| Compound | Space group | System | Theory | Remark | Result | experiment |
|---|---|---|---|---|---|---|
| Hf3ZrO8 | P1 | interstitial Hf | r²SCAN with HSE06 band edges | further charges may be stable | E<sub>ZPL</sub> (hole capture, initial charge +3) 4.02 eV; lattice relaxation energy for hole capture by the +3 charge state 1.15 eV; mean energy of the phonons coupled to hole capture by a centre of charge +3 65 meV; lower-bound Huang-Rhys factor for capture of a hole by the defect with charge +3 17.7; classical barrier height E<sub>b</sub> for nonradiative h⁺ capture at q = +3 1.80 eV; emission maximum assuming radiative hole capture by a center of charge +3 2.88 eV | - |
| CaAgSn | Imm2 | 119Sn Mössbauer spectrum | r2SCAN | - | average Mössbauer isomer shift (IS) referenced to CaSnO<sub>3</sub> or SnO<sub>2</sub> 1.87 mm/s | - |
| KAuF<sub>6</sub> (potassium hexafluoroaurate) | R-3m, No. 166 | - | r2SCAN | - | shortest Au–F distance 1.91 Å; shortest K–F distance 2.86 Å | - |
| Ba2CuOsO6 | I4/mmm | - | r²SCAN+U | - | real relative permittivity (n² − k²) at 633 nm 7.2; absorptive part ε<sub>2</sub> of the complex permittivity for 633 nm light 1.1 | - |
| B<sub>4</sub>Se<sub>7</sub>Sr | Pmn2<sub>1</sub>, No. 31 | - | r2SCAN | - | hole effective mass along b 1.0 m_e; hole effective mass along [001] 1.4 m_e; hole eff. mass (a direction) 7.7 m_e | - |
| zinc beryllium sulfide (ZnBeS<sub>2</sub>) | P3m1, No. 156 | for T = 300 K | r2SCAN | - | median phonon mean free path for heat conduction 170 nm; median phonon group velocity (heat-carrying modes) 3.4 km/s; median phonon scattering time for heat-carrying modes 40 ps | - |
| HgSe (mercuric selenide) | Pnma, No. 62 | - | r²SCAN+D3(BJ) | - | bulk elastic modulus 22 GPa | HgSe (F-43m): bulk modulus 50 GPa |
| rutile-type vanadium(II) fluoride | - | for T = 600 K | r²SCAN+U | - | phonon thermal conductivity in the a direction inside one 100 nm grain 4.2 W/(m·K); lattice thermal conductivity along the b axis within a single 100 nm grain 4.2 W/(m·K); κ<sub>L</sub> along c in a single 100 nm grain 7.0 W/(m·K) | - |
| Sb<sub>10</sub>Se<sub>3</sub> | R-3m, No. 166 | - | HSE06 | - | calculated band gap with SOC 0.00 eV | - |
| ordered ZnS<sub>0.5</sub>Se<sub>0.5</sub> | Pmc2<sub>1</sub>, No. 26 | Al<sub>Zn</sub> (site 3 of 4), 1 in every 16 substituted | HSE06 | doubtful: it includes the strain energy of another functional's geometry | substitution energy E<sub>sub</sub> 1.41 eV | - |
| strontium magnesium germanide (SrMg<sub>5</sub>Ge<sub>2</sub>) | Immm, No. 71 | - | r2SCAN | - | absolute value of eQV_zz/h at the germanium nucleus 12.5 MHz; highest zero-field quadrupole resonance frequency of the Ge nuclei 2.08 MHz | - |
| BGeO<sub>3</sub> | R-3, No. 148 | - | HSE06 | - | calculated E<sub>g</sub> 4.88 eV | - |
| potassium silver telluride (KAgTe) | P4/nmm, No. 129 | - | r2SCAN | - | V/N 30.6 Å^3/atom | - |
| gallium zinc germanide (GaZn<sub>2</sub>Ge) | R3m, No. 160 | - | PBEsol | - | minimum optical phonon frequency ω<sub>min</sub> at the Γ point (imaginary modes negative) 104.2 cm⁻¹ | - |
| Ba5In2Ge | I4/mcm | - | r2SCAN | - | μ<sub>0M</sub> 0.058 T; DOS spin polarization at E<sub>F</sub> 56 % | - |
| AlN<sub>7</sub>O<sub>2</sub>Si<sub>5</sub>Sr | P1, No. 1 | conduction-band electrons | r²SCAN+SOC | - | absolute Seebeck coefficient S(T = 300 K) at doping level N = 1e+18 cm⁻³ -396 uV/K; absolute Seebeck coefficient S(T = 300 K) at doping level N = 1e+19 cm⁻³ -206 uV/K; absolute Seebeck coefficient S(T = 300 K) at doping level N = 1e+20 cm⁻³ -65 uV/K | - |
| SrAl<sub>2</sub>O<sub>4</sub> (strontium aluminate) | P2<sub>1</sub>, No. 4 | (100) plane strained biaxially by -1.5% | TASK | - | calculated E<sub>g</sub> 6.94 eV | unstrained SrAl2O4 (P21): band gap 6.5 eV |
| As<sub>2</sub>O<sub>5</sub> (arsenic(V) oxide) | P2<sub>1</sub>2<sub>1</sub>2<sub>1</sub>, No. 19 | hole transport | HSE06+SOC | The holes are so heavy that they may hop rather than move in bands, which the calculation assumes | maximum S²σ/τ at room temperature 9.5 ×10¹⁰ W/(m K² s); maximum S²σ/τ at 600 K 14 ×10¹⁰ W/(m K² s); maximum S²σ/τ at 900 K 15 ×10¹⁰ W/(m K² s) | - |
| intermetallic Sc<sub>3</sub>Zr<sub>2</sub>In | Pmc2<sub>1</sub>, No. 26 | - | r2SCAN | - | shortest Sc–In distance 3.08 Å; shortest Sc–Zr distance 3.09 Å; minimum Zr–Zr interatomic distance 3.14 Å | - |
| calcium manganese fluoride (CaMnF<sub>4</sub>) | I4/mcm, No. 140 | - | GW (G0W0@r²SCAN) | - | calculated lowest direct bandgap 7.38 eV; calculated band gap with SOC 7.28 eV; quasiparticle renormalization factor Z at the VBM 0.79; CBM quasiparticle weight Z 0.87 | - |
| Gd2V2O7 | P-1 | - | r²SCAN+U | - | convex hull distance ΔE<sub>hull</sub> 80 meV/atom; theoretical density 6.14 g/cm^3 | - |
| strontium bismuth oxide (SrBi<sub>2</sub>O<sub>6</sub>) | P-31m, No. 162 | N<sub>O</sub>, host decomposition products as atomic reservoirs | r²SCAN with HSE06 band edges | further charges may be stable | energy of formation for net charge +2 with the electron chemical potential at the VBM 2.15 eV; energy of formation for net charge +1 with the electron chemical potential at the VBM 3.62 eV; energy of formation for net charge 0 with the electron chemical potential at the VBM 5.38 eV; energy of formation for net charge -1 with the electron chemical potential at the VBM 8.84 eV | - |
| In<sub>2</sub>Mo<sub>3</sub>O<sub>12</sub> (indium molybdate) | Pbcn, No. 60 | - | r²SCANh, of the electrons alone, at long wavelengths | - | birefringence 0.024; index of refraction 1.694 | - |
| Ag3GeO4 | P-43n | - | HSE06 | - | calculated energy gap for one spin direction 1.51 eV | - |
| ordered Mg<sub>0.25</sub>Hg<sub>0.75</sub>Te | P-4m2, No. 115 | - | PBEsol | - | minimum optical phonon frequency ω<sub>min</sub> at the Γ point (imaginary modes negative) 19.83 cm⁻¹ | - |
| intermetallic NbMn<sub>4</sub>Cd | F-43m, No. 216 | keeping the NbMn<sub>4</sub>In lattice | WC | - | DOS within ~0.2 eV of E<sub>F</sub> 1.277 states/eV per atom; spin polarization near E<sub>F</sub> -8.95 %; maximum atom-resolved spin moment 2.333 μB | - |
| C<sub>2</sub>Nb<sub>3</sub>Si<sub>2</sub>V | Pm, No. 6 | - | HSEsol+SOC | - | V/N 12.9 Å^3/atom | - |
| bismuth indium selenide (BiInSe<sub>3</sub>) | Cmc2<sub>1</sub>, No. 36 | hole transport | r²SCAN+SOC | The undoped crystal's own electrons and holes change the coefficient by 10 μV/K or more up to 10¹⁸ per cm³ at 900 K, and the second set's often at heavier doping and lower temperature too. Those values hang on the gap, and on giving electrons and holes the same relaxation time. r2SCAN usually makes a gap too narrow. HSE06 gives these bands a gap of 1.15 eV | absolute Seebeck coefficient S(T = 300 K) at doping level N = 1e+18 cm⁻³ 499 uV/K; absolute Seebeck coefficient S(T = 300 K) at doping level N = 1e+19 cm⁻³ 312 uV/K; absolute Seebeck coefficient S(T = 300 K) at doping level N = 1e+20 cm⁻³ 173 uV/K; absolute Seebeck coefficient S(T = 300 K) at doping level N = 1e+21 cm⁻³ 60 uV/K | - |
| scandium gallium germanide (Sc<sub>2</sub>GaGe) | P2<sub>1</sub>/m, No. 11 | - | r2SCAN | - | partial DOS of Sc 3d states at E<sub>F</sub> per eV and Sc atom 0.95; partial DOS of Ga 4s states at E<sub>F</sub> per eV and Ga atom 0.009; partial DOS of Ga 4p states at E<sub>F</sub> per eV and Ga atom 0.27; partial DOS of Ge 4s states at E<sub>F</sub> per eV and Ge atom 0.009; partial DOS of Ge 4p states at E<sub>F</sub> per eV and Ge atom 0.17 | - |
| Ca2RhGa3 | R-3m | - | r2SCAN | - | EFG V<sub>zz</sub> (Ga) -6.75 ×10²¹ V/m²; electric field gradient asymmetry η at the gallium nucleus 0.38; absolute value of eQV_zz/h at the gallium nucleus 27.9 MHz; highest zero-field quadrupole resonance frequency of the Ga nuclei 14.3 MHz | - |
| ordered InGaS<sub>2.5</sub>Se<sub>0.5</sub> | C2, No. 5 | uniaxial strain ε = -3% along [100] | HSE06 | - | minimum optical phonon frequency ω<sub>min</sub> at the Γ point (imaginary modes negative) 55.20 cm⁻¹ | - |
| Rb2Pu2O7 | P21/c | - | r²SCAN+U | - | formation enthalpy -2.56 eV/atom | - |